We ran self-consistent phonons (a learned potential corrected by r2SCAN+rVV10, on DFT's structure as the potential relaxed it when warm) on Na<sub>2</sub>TeI<sub>6</sub> in P-31m, No. 162 (temperature: 300) and found that its S<sub>vib</sub> (300 K, SCPH, r2SCAN-corrected MLIP) is 451.8 J/(mol K) and its dynamical stabilization temperature (SCPH, r2SCAN-corrected potential) is 0.0 K.
When Y<sub>3</sub>AgIr<sub>2</sub> in P-3m1, No. 164 is calculated with PET-OMAD-S (machine-learned potential), the mean coefficient of linear thermal expansion at room temperature is 10.61 ×10⁻⁶ K⁻¹, the Gruneisen gamma at room temperature is 1.799, the C<sub>p</sub> at room temperature is 147.84 J/(mol K) and the entropy at 298.15 K is 255.42 J/(mol K).
We ran PET-OMAD-S (machine-learned potential) on rock-salt CsF and found that its mean coefficient of linear thermal expansion at room temperature is 36.70 ×10⁻⁶ K⁻¹, its Gruneisen gamma at room temperature is 1.812, its C<sub>p</sub> at room temperature is 51.56 J/(mol K) and its entropy at 298.15 K is 94.00 J/(mol K). Experimentally, it has a linear thermal expansion coefficient of 32 10⁻⁶/K (298 K), a Grüneisen parameter of 1.49 (298.15 K, thermodynamic), a heat capacity of 12.1 cal/(mol K) (298 K) and a standard entropy of 92.8 J/(mol K) (298.15 K, evaluated compilation).
When AgAl<sub>3</sub> in Pm-3m, No. 221 is calculated with PBEsol, the softest optical mode frequency at q = 0 (negative if unstable) is 97.42 1/cm, the mean coefficient of linear thermal expansion at room temperature is 22.27 ×10⁻⁶ K⁻¹, the Gruneisen gamma at room temperature is 2.562, the C<sub>p</sub> at room temperature is 99.24 J/(mol K) and the entropy at 298.15 K is 139.12 J/(mol K).
When TaV<sub>2</sub>B<sub>6</sub> in R-3m, No. 166 is calculated with PBEsol, the mean coefficient of linear thermal expansion at room temperature is 5.728 ×10⁻⁶ K⁻¹, the Gruneisen gamma at room temperature is 1.614, the C<sub>p</sub> at room temperature is 143.55 J/(mol K) and the entropy at 298.15 K is 112.14 J/(mol K).
We ran PBEsol on Mg3PbSe4 in Pm-3m and found that its mean coefficient of linear thermal expansion at room temperature is 21.42 ×10⁻⁶ K⁻¹, its Gruneisen gamma at room temperature is 2.211, its C<sub>p</sub> at room temperature is 200.96 J/(mol K) and its entropy at 298.15 K is 315.28 J/(mol K).
When SrCd2Sb2 in P-3m1 is calculated with PBEsol, the softest optical mode frequency at q = 0 (negative if unstable) is 42.45 1/cm, the mean coefficient of linear thermal expansion at room temperature is 14.19 ×10⁻⁶ K⁻¹, the Gruneisen gamma at room temperature is 1.321, the C<sub>p</sub> at room temperature is 124.35 J/(mol K) and the entropy at 298.15 K is 239.75 J/(mol K).
We ran r2SCAN, harmonic, at constant volume on KCuSe in P6<sub>3</sub>/mmc, No. 194 (element: Cu) and found that its C<sub>V</sub>(298 K) from r2SCAN harmonic phonons is 72.3 J/(mol K).